First-principles data

| Compound | Space group | System | Functional | Remark | Result | expt. |
|---|---|---|---|---|---|---|
| Ti2NbAs2 | P4/mbm | - | r²SCAN | - | volume 16.3 Å³ per atom | - |
| BiTeI | P3m1 | - | r2SCAN+D4 | - | formation energy -0.42 eV per atom | formation enthalpy = -82.58 kJ/mol (298 K, EMF data of Aliev and Babanly 2008) |
| HfNiScSi₂ | C2/m | - | r²SCAN | - | unscreened plasma energy of free electrons 3.11 eV; least unscreened plasma energy over polarisations 2.91 eV; lowest plasmon 17.92 eV; sunlight absorbed by an opaque piece 49 %; daylight through a 10 nm film 26 %; width of hyperbolic range 0.00 eV | - |
| Cl₃FrYb | Pm-3m | - | r2SCAN+rVV10 | - | nearest neighbours (Yb–Cl) 2.69 Å; nearest neighbours (Fr–Cl) 3.81 Å | - |
| CrIrF6 | R-3 | - | r2SCAN+U shifted to the HSE06 gap | - | refractive index at long wavelengths 1.78; electronic permittivity 3.18; refractive index at 589 nm 1.83; birefringence at long wavelengths 0.032; birefringence at 589 nm 0.040; Abbe number 19 | - |
| BiHf₂InPd₂ | I-42d | (101) face, half a plane of Pd termination above HfBi, Pd and HfIn, from the bulk band edges | r²SCAN | - | surface electron affinity 3.68 eV | - |
| Cs₂F₄Zn | I4/mmm | - | r²SCAN | - | density 5.114 g/cm³; mean distance to the nearest neighbour 2.316 Å; lattice constant a 4.267 Å; lattice constant c 14.52 Å; mean distance from the Cs site to its 9 nearest neighbours 3.035 Å | - |
| C₅₂H₄₆Se₄ | P-1 | - | HSE06+D3 | - | volume 11.4 Å³ per atom | - |
| face-centered cubic Al(100) on a hexagonal VB₂(10-11) substrate, lattice match 2 | - | - | r2SCAN+rVV10 | - | work of separation 2.66 J/m²; shortest distance across 2.14 Å; contact potential -0.384 eV | - |
| Ir₅Ta₄Ti | P4/mmm | - | r²SCAN | - | shear modulus 112 GPa; Young's modulus 298 GPa; Poisson ratio 0.33; density 18.4 g/cm³; hydrostatic bulk modulus 287 GPa; universal anisotropy index 0.57 | - |
| C₂N₂NbW₃ | Pmm2 | fixed Ta₃NbC₂N₂ cell | r²SCAN | - | resistivity at 300 K 41.8 μΩ cm | - |
| Al₅P₃Se₃ | Pmm2 | calculated at 300 K | r²SCAN | - | median speed (heat carriers along the best direction) 2.2 km/s; median lifetime (heat carriers along the best direction) 19 ps | - |
| As₂Ba₅OSe | P4/mmm | fixed Ba₅Sb₂OSe cell | r²SCAN | - | bulk modulus 28 GPa | - |
| In₃Rh₄Zr | I4/mmm | - | r²SCAN | - | nearest neighbours (Rh–In) 2.79 Å; nearest neighbours (Zr–Rh) 2.79 Å | - |
| B₆CaCr₂ | Immm | Ca_Cr⁰, 27-atom supercell, referenced to the pure elements | HSE | doubtful: it includes the strain energy of another functional's geometry | formation energy 4.62 eV | - |
| Cu₁₂GaGe₃ | P4/mmm | - | r²SCAN | - | electrons per atom (filled shells, Cu 3d) 9.7; band centre from the Fermi level (filled shells, Cu 3d) -3.43 eV; electrons per atom (filled shells, Ga 4s) 1.4; band centre from the Fermi level (filled shells, Ga 4s) -7.27 eV; electrons per atom (filled shells, Ga 4p) 2.8; band centre from the Fermi level (filled shells, Ga 4p) -4.15 eV | - |
| pyrochlore O₇Sn₂Ta₂ | - | - | r2SCAN + SOC | The undoped crystal's own electrons and holes change the coefficient by 10 μV/K or more up to 10¹⁸ per cm³ at 900 K, and the second set's often at heavier doping and lower temperature too. Those values hang on the gap, and on giving electrons and holes the same relaxation time. r2SCAN usually makes a gap too narrow. HSE06 gives these bands a gap of 2.27 eV; The holes are so heavy that they may hop rather than move in bands, which the calculation assumes | undoped Seebeck coefficient with scattering by density of states (900 K) -656 μV/K | - |
| CaF | P4/nmm | - | r2SCAN+rVV10 | - | sunlight absorbed by an opaque piece 44 %; width of hyperbolic range 2.21 eV; mean interband ε2 from 800 to 2500 nm 0.23 | - |
| Ba3Ga2Ge4 | C2/m | - | HSE | - | calculated band gap 0.00 eV | - |
| La6YSe8 | Fm-3m | - | r2SCAN+rVV10 | - | calculated band gap 0.00 eV | - |
| C2H4N2O2 | P21/c | - | r2SCAN+rVV10 | - | distance to the next valence band 0.00 eV | - |
| amorphous In67Mg19W14 oxide | - | - | r2SCAN+rVV10 | a learned potential made the glass; this method failed its lab check; its conductivities tend to be low | Allen-Feldman thermal conductivity (100 K) 0.414 W/(m K); Allen-Feldman thermal conductivity (150 K) 0.548 W/(m K); Allen-Feldman thermal conductivity (200 K) 0.640 W/(m K); Allen-Feldman thermal conductivity (250 K) 0.703 W/(m K); Allen-Feldman thermal conductivity (400 K) 0.799 W/(m K); Allen-Feldman thermal conductivity (500 K) 0.827 W/(m K) | - |
| BiLaO₂Te | I4mm | - | SCAN+rVV10 | - | calculated band gap 0.97 eV | - |
| BiPSe₂Y₄ | P2/m | - | r2SCAN+rVV10 | - | unscreened plasma energy of free electrons 3.94 eV; least unscreened plasma energy over polarisations 3.30 eV; lowest plasmon 1.54 eV; width of clear window above plasmon 0.00 eV; sunlight absorbed by an opaque piece 60 %; daylight through a 10 nm film 55 % | - |
| Br₆CsNb | C2/c | - | r2SCAN+rVV10 shifted to the HSE06 gap | - | calculated onset above band gap 0.05 eV; onset of direct absorption at 10 per μm 2.52 eV; direct absorption at 589 nm 0.00 per μm; efficiency of an ideal solar cell 0.5 μm thick by direct absorption 13.8 % | - |
| BiTi₂ | I4/mmm | (100) face, film 10.2 angstroms in thickness | r2SCAN+SOC | - | density of states within about 0.2 eV of the Fermi level 1.383 states/eV per atom | - |
| FeMnN₂ | I-42d | - | GGA-PBEsol | - | net magnetic moment 0.00 μB per atom | - |
| CaRuO3 | R-3 | - | r²SCAN | - | nearest neighbours (Ru–O) 2.00 Å; nearest neighbours (Ca–O) 2.28 Å | - |
| Ca2RhAl3 | P63/mmc | - | r²SCAN | - | states at the Fermi level 0.49 per eV per atom | - |
| Al₂CoHf₃Zr₃ | P-62m | - | r²SCAN | - | electrons per atom (filled shells, Hf 5d) 3.0; band centre from the Fermi level (filled shells, Hf 5d) -1.66 eV; electrons per atom (filled shells, Zr 4d) 3.1; band centre from the Fermi level (filled shells, Zr 4d) -1.39 eV; electrons per atom (filled shells, Co 3d) 7.9; band centre from the Fermi level (filled shells, Co 3d) -2.05 eV | - |
| CaPd4AlSn2 | R-3m | - | r²SCAN | - | field gradient Vzz (Ca) -0.61 ×10²¹ V/m²; field gradient's asymmetry (Ca) 0.00; quadrupole coupling size (Ca) 0.606 MHz; highest NQR line (Ca) 0.130 MHz; field gradient Vzz (Al) -1.16 ×10²¹ V/m²; field gradient's asymmetry (Al) 0.00 | - |
| B₂NbNi | Pnma | - | r²SCAN | - | density 7.52 g/cm³; energy above competing phases -34 meV/atom; cohesive energy 6.54 eV/atom; states at Fermi level 0.23 per eV per atom | - |